First-principles data

compound  symmetry  system  experimental value  functional  result
B2 IrLu  #221  -  a = 3.332 Å (diffraction)  B3LYP  a 3.386 angstrom
hexagonal Cu6TaTi2  #191  -  -  r²SCAN  a 7.323 angstrom; lattice parameter c 2.561 angstrom; calculated density 9.186 g cm⁻³; mean NN distance 2.467 angstrom; minimum first-shell coordination distance d_min of Cu 2.420 angstrom; distance from Cu to its farthest first-shell neighbor 2.766 angstrom
Mg3IrAu2  P4/mmm  -  -  r²SCAN  a 3.159 angstrom; lattice parameter c 9.929 angstrom; calculated density 11.05 g cm⁻³; mean NN distance 2.755 angstrom; separation of the closest pair of atoms 2.680 angstrom
orthorhombic palladium monosilicide  -  point defect Mg_Pd, 1 in 16  -  r²SCAN  a 5.597 angstrom; b-axis lattice constant 3.417 angstrom; lattice parameter c 6.227 angstrom; average distance from the impurity site to the 10 nearest atoms 2.715 angstrom; atomic volume change ΔΩ/Ω_0 0.841 %
hexagonal bismuth tellurochloride  #186  -  a = 4.241 Å  SCAN  a 4.259 angstrom; lattice parameter c 12.922 angstrom